Calculated properties

calcite-type ZnCO3
functional: DFT (PBE)
calculated minimum direct energy gap: 4.739 eV

tetragonal ordered Ba0.5Ca0.5Te (P4/nmm, #129)
functional: r2SCAN+rVV10
net magnetization: 0.00 μ_B/atom

orthorhombic Ir1 La1 Se3 (Pnma, #62)
functional: DFT (r2SCAN)
E_form: -1.21 eV per atom

rhombohedral B1 Cl2 Na1 O3 Zn2 (R32, #155)
functional: r2SCAN+rVV10
net magnetization: 0.00 μ_B/atom

hexagonal As3 Ca3 Pu2 (P63/mcm, #193)
functional: DFT (PBE)
ρ: 6.67 g/cm³
formation energy ΔE_cp relative to the most competing phases: 70 meV/atom
cohesive energy E_c: 3.61 eV per atom
density of states at the Fermi energy: 1.38 per eV per atom

monoclinic K2SnBr6
functional: hybrid DFT (HSE06)
calculated E_g^dir: 2.74 eV

triclinic Cr3 S2 Sc1 Se4 (P-1, #2)
functional: r2SCAN, averaged at 300 K
avg. m_h*: 0.57 m0

cubic Cu1 Y1 (Pm-3m, #221)
functional: DFT (r2SCAN)
lowest plasma energy ħω_p over all polarisations: 5.35 eV
solar absorption efficiency of a flat surface: 38 %
R at 633 nm: 47 %
light transmittance τ_v of a layer of thickness 10 nm under daylight illumination: 51 %

GaTeCl (P213)
functional: r2SCAN+rVV10
volume per atom: 28.3 Å³/atom
experiment: GaTeCl (Pnnm): volume = 28.80 Å³/atom (diffraction)

β′-AuZn
functional: DFT (r2SCAN)
net magnetization: 0.00 μ_B/atom

B1 LiBr
functional: DFT-LDA
polycrystalline shear modulus in the Voigt-Reuss-Hill approximation: 22.02 GPa
polycrystalline Young's modulus (Hill): 54.20 GPa
elastic modulus C11: 62.64 GPa
elastic modulus C12: 18.96 GPa
elastic modulus C44: 22.15 GPa
ν (Hill average): 0.231
experiment: shear modulus = 15.06 GPa (rock salt, 295 K, Hill average of single-crystal elastic constants, ultrasonic pulse), Young's modulus = 37.67 GPa (NaCl structure, polycrystal, 298 K, Voigt-Reuss-Hill average of single-crystal constants, from single-crystal elastic constants), C11 = 39.4 GPa (300 K), C12 = 19.07 GPa (B1, single crystal, 298 K, adiabatic), C44 = 19.1 GPa (rock salt, single crystal), Poisson's ratio = 0.255 (NaCl structure, polycrystal, 298 K, Voigt-Reuss-Hill average of single-crystal constants, from single-crystal elastic constants)

orthorhombic Cu5 P2 (Ibam, #72)
functional: DFT (r2SCAN)
net magnetization: 0.00 μ_B/atom